Calculated properties

AgLaSrSi3 [Fmmm] | r²SCAN | absorptive part of the interband relative permittivity at 3 eV: 15 | absorptive part of the interband relative permittivity at 5 eV: 7.9
ErAsSe [Pnma] | HSE06 (remark: 4f levels left out) | calculated electronic band gap: 0.0 eV
Mn2ScBC [Cmcm] | r²SCAN | elastic stiffness C11: 286 GPa | elastic stiffness C12: 125 GPa | elastic stiffness C13: 116 GPa | elastic stiffness C22: 293 GPa | elastic stiffness C23: 55.7 GPa | elastic stiffness C33: 364 GPa
cubic perovskite PdEuH3 | r²SCAN | cell volume per atom: 11 Å³ per atom; vs measured: volume = 10.98 Å³/atom (diffraction)
MoWS4 [P-6m2] | r2SCAN+rVV10 | linear strain along a (%) per 1% increase in volume: 0.10 | Δc/c (%) per 1% ΔV/V: 0.80
Rb2AcScS4 [P2/m] | r2SCAN+rVV10 | avg. Bader vol. (Rb): 28.1 Å3 | avg. Bader vol. (Sc): 11.1 Å3 | avg. Bader vol. (Ac): 24.4 Å3 | avg. Bader vol. (S): 33.8 Å3
Zr6Rb2O13 [C2/m] | r²SCAN | distance between the nearest zirconium and oxygen atoms: 1.93 Å | distance between the nearest rubidium and oxygen atoms: 2.88 Å
NbICl3 [Immm] | r2SCAN+rVV10 | mass density: 3.83 g/cm3 | energy relative to the most stable decomposition products: 14 meV atom⁻¹ | cohesive energy Ec: 3.79 eV atom⁻¹
AlRbCsF6 [P3m1] | r²SCAN | reflectance at a wavelength of 450 nm: 4 % | reflectance at a wavelength of 550 nm: 4 % | reflectance at a wavelength of 633 nm: 2 % | reflectance at a wavelength of 650 nm: 2 %
Pd5Mg [R32], gold on the palladium site (next to 2 Mg and 10 Pd), substituted fraction x = 1/20 | HSE06 | electronic density of states near the Fermi level (within about 0.4 eV): 0.706 states/eV per atom
c-Si, molybdenum interstitial | r2SCAN with HSE06 band edges | ZPL position for electron capture by a center of charge +1: 0.73 eV | dFC (electron capture, initial charge state +1): 0.08 eV | ⟨ħω⟩ (e⁻ capture, initial q = +1): 38 meV | lower bound on the HR factor for electron capture at charge +1: 2.1 | classical energy barrier to non-radiative electron capture by the defect in charge state +1: 1.30 eV | PL peak position for radiative electron capture by the +1 charge state: 0.65 eV
In4Mo [Im-3m] | LDA | cell volume per atom: 24 Å³ per atom
AlVTi2 [Cmcm] | r²SCAN | magnetization: 0.34 T | spin polarization P at the Fermi energy: -59 %
PaKRb2Cl8 [P2/m] | r2SCAN+rVV10 | K quadrupolar coupling magnitude: 4.44 MHz | highest K NQR frequency: 2.27 MHz
Co2MgF6 [R3] | r2SCAN+U | elastic stiffness C15: 2.5 GPa
Ti3Ba3O8 [P-1] | r2SCAN+U | elastic stiffness C11: 275 GPa | elastic stiffness C12: 80.3 GPa | elastic stiffness C13: 84.6 GPa | elastic stiffness C22: 226 GPa | elastic stiffness C23: 75.7 GPa | elastic stiffness C33: 251 GPa